compound  space group  system  theory  remark  result  lab value
In0.4375Al0.5625As0.0625P0.9375/In0.3125Ga0.6875P0.6875Sb0.3125 on GaAs(001)  -  -  HSE06+SOC  -  conduction band step from In0.4375Al0.5625As0.0625P0.9375 to In0.3125Ga0.6875P0.6875Sb0.3125 0.107 eV; valence band step from In0.3125Ga0.6875P0.6875Sb0.3125 to In0.4375Al0.5625As0.0625P0.9375 -1.047 eV; calculated band gap E_g of In0.4375Al0.5625As0.0625P0.9375 2.147 eV; calculated band gap E_g of In0.3125Ga0.6875P0.6875Sb0.3125 1.207 eV  -
film of ZrGe2 on InAlP2(110)  -  -  r2SCAN with HSE06 band edges  this method failed a lab check: a barrier's change between two contacts on one III–V crystal; this method failed a lab check: a barrier's change between two nitrides or other such compounds on Si or Ge  n-type Schottky barrier height 0.838 eV; p-type Schottky barrier height 1.39 eV  -
Sr6AuN  C2/m  -  r2SCAN+rVV10  -  NN Sr–N separation 2.63 angstrom; NN Sr–Au separation 3.07 angstrom  -
La2VN2  C2/m, no. 12  -  r²SCAN  -  magnetic moment per atom 0.00 μB/atom  -
Li2Sr8B20O36(B2O5)(OH)2  P-1, no. 2  -  r2SCAN shifted to the HSE06 gap  -  direct absorption edge (α = 1 μm⁻¹) 7.17 eV; calculated excess of the optical onset over the energy gap 1.07 eV; direct absorption edge (α = 10 μm⁻¹) 8.39 eV; direct absorption coefficient at 589 nm 0.00 per μm; theoretical maximum power conversion efficiency of a 0.5 μm thick solar cell from direct absorption 0.0 %  -
bismuth selenide iodide (BiSeI)  P6_3mc, no. 186  -  r2SCAN+D3(BJ)  -  stiffness matrix element C33 24.52 GPa; stiffness matrix element C44 7.51 GPa; isotropic Poisson ratio (VRH) 0.273  -
zircon-type HfSiO4(101)/tetragonal Cu2WS4(001)  -  -  r2SCAN+rVV10 with HSE06 band edges  -  valence band step from Cu2WS4 to HfSiO4 -0.66 eV; conduction band step from Cu2WS4 to HfSiO4 4.32 eV  -
SrNiPtGe2  I-4m2  -  r²SCAN  -  abs(C_Q) for Ni 3.01 MHz; max. NQR freq. (Ni) 1.50 MHz; EFG tensor eigenvalue V_zz for Ge 7.57 ×10²¹ V/m²; abs(C_Q) for Ge 35.9 MHz; max. NQR freq. (Ge) 5.98 MHz  -
Ag2HgSnTe2S2  C2  N on Te's site, in the growth that favours it most  r2SCAN+rVV10 with HSE06 band edges  -  formation energy (E_F = E_g/2) 3.62 eV  -
InSn  P2_1/m, no. 11  -  r²SCAN  metallic, and in good metals electrons carry most of the heat  ratio of bulk modulus to shear modulus 2.75; longitudinal speed of sound 3.13 km s⁻¹; speed of sound (transverse waves) 1.55 km s⁻¹; Debye velocity 1.74 km s⁻¹; T_D 172 K; minimum lattice thermal conductivity κ_min 0.38 W/(m K)  -
calcium scandium oxide (CaSc2O4)  Fd-3m, no. 227  -  r²SCAN  -  dimensionless Fröhlich coupling strength for electrons 2.59; electron polaron binding energy 208 meV; m*_pol (electron) 1.6 mₑ; Fröhlich polaron coupling constant for holes 3.82; binding energy E_pol of a hole polaron 312 meV; effective mass of the hole polaron 4.7 mₑ  -
silver vanadium trioxide (AgVO3)  R3c, no. 161  -  r2SCAN+U  -  heat of formation -1.65 eV atom⁻¹  -
Rb2Y2BiO6  C2/m, no. 12  -  r²SCAN  -  total spin magnetic moment with spin-orbit coupling 1.00 μB per formula unit  -
indium gallium zinc oxide (InGaZnO4)  P2/m, no. 10  N-N pair (N_{O}–N_{O}), an ordered alloy  HSE06  N_O–N_O(+4) can rearrange into a lower defect; N_O–N_O(+4) may not be converged; shallow levels aren't counted  most positive stable net charge 4 e  -
Ca(OH)Cl  P63mc  -  r²SCAN  -  m_h (∥ ab) 3.1 mₑ; hole effective mass along the c axis 3.1 mₑ  -
D022 TaPd3  I4/mmm  on the r2SCAN structure  RPA  -  heat of formation -0.52 eV atom⁻¹  formation enthalpy -144.4 kJ/mol (direct synthesis calorimetry at 1473 K)
RbLaSe4  P4/nbm, no. 125  at 300 K  r2SCAN+rVV10  -  κ_L,a 1.7 W/(m K); κ_L,b 1.7 W/(m K); lattice thermal conductivity along the c axis 0.79 W/(m K)  -
LuTaO4  P2/c  +1.6% uniaxial strain along [010]  PBEsol  -  minimum optical phonon frequency ω_min at the Γ point (imaginary modes negative) 88.61 1/cm  -
Ca4MgAl2  R-3m  -  r²SCAN  -  volume-normalized absorption cross section of a small nanosphere in water (400–700 nm) 23 μm²/μm³; volume-normalized absorption cross section of a small nanosphere in water (700–1350 nm) 7.8 μm²/μm³  -
PI3  P63  -  r2SCAN+rVV10  -  m_h (∥ ab) 6.1 mₑ; hole effective mass along the c axis 1.6 mₑ  -
Ge2S5  P-1, no. 2  at 300 K  r2SCAN+rVV10  -  force from third-order IFCs as % of that from second-order IFCs at classical thermal displacements 16; four-phonon share of heat-carrying phonon scattering in per cent 8; wave-like tunneling share of κ_L in percent 14  -
La2YSc  R3m  (11-20) surface, 7.0 Å film  HSE06  -  D(E) averaged from about 0.2 eV below to about 0.2 eV above E_F 1.218 states/eV per atom  -
a-Si0.9Al0.1O1.95/Si heterojunction  -  -  r2SCAN with hybrid band edges, after melting in r2SCAN  this method failed its lab check  conduction band step from Si to Si0.9Al0.1O1.95 3.284 eV; valence band step from Si0.9Al0.1O1.95 to Si 4.917 eV  -
interface of In0.4375Ga0.5625As0.4375Sb0.5625 with InxGa1−xAs (x = 0.9375) grown on InAs(001)  -  -  HSE06+SOC  -  conduction band step from In0.4375Ga0.5625As0.4375Sb0.5625 to In0.9375Ga0.0625As -0.410 eV; valence band step from In0.9375Ga0.0625As to In0.4375Ga0.5625As0.4375Sb0.5625 0.380 eV; calculated band gap E_g of In0.4375Ga0.5625As0.4375Sb0.5625 0.307 eV; calculated band gap E_g of In0.9375Ga0.0625As 0.277 eV  -